DFT results

Ge2SiAs3 in C2/m; r2SCAN+rVV10; C11: 40.8 GPa; C12: 28.8 GPa; C13: 17.3 GPa; C22: 142 GPa; C23: 12.7 GPa; C33: 97.5 GPa
BaAl2ZrO6 in C2/c; DFT-r2SCAN; enthalpy of formation: -3.42 eV/atom
Cs3KAu2O in Immm; DFT-r2SCAN; electron mass parallel to the b-axis: 0.33 mₑ; electron mass parallel to the a-axis: 0.52 mₑ; c-axis electron effective mass: 1.8 mₑ
Ta4FeAs in P4/mcc; DFT-r2SCAN; density of states at the Fermi level with spin-orbit coupling: 0.57 per eV per atom
Gd4Po3S4 in C2/m; r2SCAN+rVV10; effective mass of electrons in the [10−1] direction: 0.11 mₑ; electron mass parallel to the b-axis: 3.2 mₑ; effective mass of electrons in the [101] direction: 8.1 mₑ
Immm Rb2PtS2(001) on F-43m ZnS(110); r2SCAN+rVV10 with HSE06 band edges; valence band offset (film relative to the substrate): 2.94 eV; conduction band offset (film relative to the substrate): 1.94 eV
BaRhZn2In in P4/mmm; DFT-r2SCAN; bare Drude plasma energy: 2.99 eV; lowest-energy plasmon: 11.50 eV; solar absorptance of an opaque sample: 57 %; visible transmittance T_vis at a film thickness of 10 nm: 28 %; spectral width of the indefinite-permittivity range: 0.00 eV; ⟨ε2^inter⟩ (800–2500 nm): 8.4
NbNi2Ru in P4/mmm; DFT-r2SCAN; ε2 at 3 eV excluding the intraband (Drude) term: 25; ε2 at 5 eV excluding the intraband (Drude) term: 10
orthorhombic KSCN, conduction electrons; r2SCAN+SOC; S (900 K, doping 1e+18 cm⁻³): -728 μV K⁻¹; S (900 K, doping 1e+19 cm⁻³): -530 μV K⁻¹; S (900 K, doping 1e+20 cm⁻³): -333 μV K⁻¹; S (900 K, doping 1e+21 cm⁻³): -145 μV K⁻¹
Cs3NaGe4 in Cmcm; DFT-r2SCAN; average volume of cesium atoms by Bader partitioning: 41.3 Å3; average volume of sodium atoms by Bader partitioning: 10.8 Å3; average volume of germanium atoms by Bader partitioning: 38.6 Å3
SrGeO3 in P-1, C incorporated on the O sublattice, 2i site at (0.31, 0.63, 0.67); r2SCAN with HSE06 band edges (remark: further charges may be stable); E(2-/-) - E_VBM: 3.71 eV; E_CBM - E(2-/-): 1.53 eV
Sr2MgPt in Cmcm; DFT-r2SCAN; average volume of strontium atoms by Bader partitioning: 23.9 Å3; average volume of magnesium atoms by Bader partitioning: 29.7 Å3; average volume of platinum atoms by Bader partitioning: 48.2 Å3
monolayer ZrS2 on TiN(100); r2SCAN+rVV10; Wad (unrelaxed): 1.05 J/m2; vertical distance between the monolayer and the surface: 2.74 Å; WF of the contact: 2.92 eV; E_vac(with sheet) − E_vac(without sheet): 2.32 eV
Ag2ZnSiO4 in I-4; DFT-r2SCAN; u_rms,∥c(Ag, 298 K): 0.200 Å; u_rms,⊥c(Ag, 298 K): 0.138 Å; u_rms,∥c(Zn, 298 K): 0.110 Å; u_rms,⊥c(Zn, 298 K): 0.109 Å; u_rms,∥c(Si, 298 K): 0.098 Å; u_rms,⊥c(Si, 298 K): 0.092 Å
CdNi4O8 in R-3m; r2SCAN+U shifted to the HSE06 gap; computed blueshift of the absorption onset from the bandgap: 0.61 eV; direct absorption onset at α = 10 μm⁻¹: 2.97 eV; absorption coefficient at 589 nm from direct transitions: 1.7 per μm; limiting efficiency of a 0.5-micrometre-thick solar cell based on the direct absorption spectrum: 15.3 %
film of Bi(0001) on tetragonal zirconia-structured HfO2(001); r2SCAN+rVV10 (remark: this method failed a lab check: a work of adhesion's change between two substrates); W_sep: 0.38 J/m2; Wad (capped at 2γ_metal): 0.38 J/m2
monoclinic Pt3Si; DFT-r2SCAN; per-axis rms displacement of Pt atoms from equilibrium at 0 K: 0.030 Å; per-axis rms displacement of Si atoms from equilibrium at 0 K: 0.048 Å
YNiO3 in Pnma, (010) surface; DFT-r2SCAN; surface energy γ: 1.52 J/m2
Al3NP2 in Imm2; DFT-PBEsol (remark: without LO-TO splitting); maximum zone-center phonon frequency (no LO-TO splitting): 655 1/cm
VPdAu3 in Cm, double counting: fixed, bands: r2scan, kelvin: 600; r2SCAN+DMFT at 600 K with a fixed double counting; minimum of the magnetic-ion character at the VBM and at the CBM (DMFT, 0 if gapless or if the gap is set by a wide band): 0.00 %
Cd2PbO4 in C2/m; DFT-PBEsol; enthalpy of formation: -0.97 eV/atom
Eu3AlVS7 in P6_3; DFT-r2SCAN; computed Eg (insulating spin channel): 1.17 eV
Ru3Al5 in P-6m2; DFT-HSE06; min. optical phonon freq. at Γ (imag. as negative): 57.22 1/cm
SiSbH in R3m; r2SCAN+D3(BJ) (remark: doubtful: two programs disagree under rev-vdW-DF2); hole effective mass (harmonic mean over directions): 0.255 mₑ
orthorhombic GeS in Pnma; GW (G₀W₀@r2SCAN); computed Eg (direct): 1.83 eV; renormalisation factor Z at the valence-band maximum: 0.76; quasiparticle weight at the conduction band minimum: 0.79; computed E_gap with SO coupling: 1.83 eV; computed lowest direct bandgap including spin-orbit interaction: 1.83 eV; vs experiment: smallest direct gap = 1.59 eV (single crystal, 295 K, photoreflectance), band gap = 1.6 eV
CsPb2VI8 in P-1; r2SCAN+U+rVV10; total magnetic moment per atom: 0.00 Bohr magnetons per atom
Ta2NbSi6 in C222; DFT-r2SCAN; modulus of rigidity: 156 GPa; E: 368 GPa; Poisson ratio (ν): 0.18; ρ_calc: 7.96 g/cm^3; bulk modulus: 191 GPa; Ranganathan–Ostoja-Starzewski anisotropy index: 0.05
InTiNbO6 in P-31c; DFT-r2SCAN; ab-plane hole mass: 5.2 mₑ; hole effective mass along [001]: 1.0 mₑ
Mg2CdZn2Te5 in I-4m2; r2SCAN+rVV10; percent expansion of the a axis for 1% volume expansion: 0.35; percent change in lattice parameter c per 1% change in volume: 0.29
Mg5ZnN4 in Pmmn, interstitial H atom; the study of a defect (r2SCAN, against HSE06's band edges); defect formation energy E_f (EF at midgap, most favorable chemical potentials): 0.02 eV
CaBi2Te4 in R-3m; r2SCAN+SOC; spin splitting of the valence band: 0.00 meV; coefficient α of the SOC-induced valence-band spin splitting: 0.00 eV Å; CB spin splitting: 0.00 meV; spin-splitting parameter α of the conduction band: 0.00 eV Å
In4Sn3O12 in P1; DFT-HSE06; high-frequency dielectric constant: 4.15; refractive index n: 2.04; refractive index anisotropy (Δn): 0.004; normal-incidence reflectivity from ε∞: 0.117; electronic dipole polarizability: 28.3 Å³ per formula unit